Simulation summary

Q: What does DFT (PBEsol) give for thallium indium disulfide-III (ε_biax = +2% in the (11-20) plane)?
A: The theoretical smallest direct gap is 1.196 eV.
When unstrained TlInS2 (monoclinic layered, C2/c) is measured, the smallest direct gap is 2.28 eV (300 K, optical measurements).

Q: What does DFT-LDA give for antifluorite sodium sulphide (Fm-3m) (under an applied pressure of 3 GPa)?
A: The theoretical smallest direct gap is 2.577 eV.